## B3 beryllium telluride, at 6 GPa
HSE06 results
calculated VBM–CBM gap: 2.38 eV
observed: BeTe (zincblende, F-43m) at ambient pressure: band gap 2.7 eV

## FeV₃O₆ [R3, rhombohedral], double counting: fixed, kelvin: 600
PBEsol+DMFT at 600 K with a fixed double counting results
relative DMFT spectral weight of the magnetic ions at the poorer gap edge (taken as 0 for no gap or a gap set by a wide band): 0.0 %

## wurtzite AlN [P63mc], +0.5% biaxial strain in the (10-10) plane
HSE06+D3(BJ) results
calculated minimum direct band gap: 5.497 eV
observed: unstrained AlN (adamantine, P63mc): band gap 6.2 eV (300 K)

## Nb [Im-3m], +1.5% biaxial strain in the (001) plane
LDA results
DOS near E_F (about ±0.2 eV): 1.477 states/eV per atom
average electron speed at the Fermi level: 5.659 10⁵ m/s
mean in-plane normal stress in the tension-positive convention: 3.608 GPa

## rutile vanadium dioxide
GGA-PBE results
atomic volume: 9.9 Å³/atom
observed: volume 9.77 Å³/atom (diffraction)

## Ba2Ni2S [R-3m]
r²SCAN+rVV10 results
formation enthalpy: -0.80 eV per atom

## UTiO5 [C2/c]
r²SCAN+rVV10 results
calculated min. direct gap: 2.18 eV

## Na₂LiY₃S₆ [C2/m, monoclinic]
GGA-PBEsol results
calculated density: 3.321 g/cc
mean nearest-neighbor separation: 2.736 Å
cell length a: 6.784 Å
unit cell dimension b: 11.75 Å
unit-cell parameter c: 6.810 Å
conventional unit cell angle β: 109.4 °

## LiFeO₂ (lithium iron(III) oxide) [I-42d, tetragonal]
r²SCAN+U with spin-orbit coupling results
weak ferromagnetic moment per magnetic atom: 0.002 μB
magnetic canting angle θ: 0.02 °

## tetragonal lead titanate [P4mm, tetragonal], +0.8% biaxial strain in the (001) plane
GGA-PBEsol results
cell length a: 3.892 Å
calculated density: 7.984 g/cc
mean nearest-neighbor separation: 1.999 Å
d_min(Pb–first shell): 2.505 Å
longest center-to-vertex distance in the Pb coordination polyhedron: 2.794 Å
observed: unstrained PbTiO3 (tetragonal perovskite, P4mm): a = 3.896, c = 4.144 Å (298 K); unstrained PbTiO3 (tetragonal, P4mm): density 7.95 g/cm³ (single crystal, 293 K)

## Hg₂GeTe₄ [I-4, tetragonal]
HSE06 results
calculated min. direct gap: 0.79 eV
observed: band gap 0.4 eV (polycrystal, Goldsmid-Sharp estimate from the measured Seebeck maximum)

## rock-salt strontium sulfide
GGA-PBE results
atomic volume: 27.9 Å³/atom
observed: volume 27.26 Å³/atom (diffraction)

## anatase TiO2 [I41/amd], at 7.5 GPa
PET-OMAD-S (machine-learned potential) results
atomic volume: 10.8 Å³/atom
observed: TiO2 (I41/amd) at ambient pressure: volume 11.36 Å³/atom (diffraction)

## GaAs (gallium arsenide), at 2 GPa
r²SCAN results
atomic volume: 22.3 Å³/atom
observed: GaAs (F-43m) at ambient pressure: volume 22.59 Å³/atom (diffraction)

## Pt₂Ga₃ [P-3m1, trigonal], on the lattice of Ni2Ga3
GGA-PBEsol results
intrinsic resistivity at 300 K: 8.1 μΩ·cm

## rock-salt ScN [Fm-3m]
GGA-PBE results
isotropic shear modulus μ (Hill approximation): 154.8 GPa
Hill-averaged Young's modulus: 368.7 GPa
stiffness matrix element C11: 386.4 GPa
stiffness matrix element C12: 105.1 GPa
stiffness matrix element C44: 165.0 GPa
highest Γ-point phonon frequency of the simulation cell: 526.3 cm^-1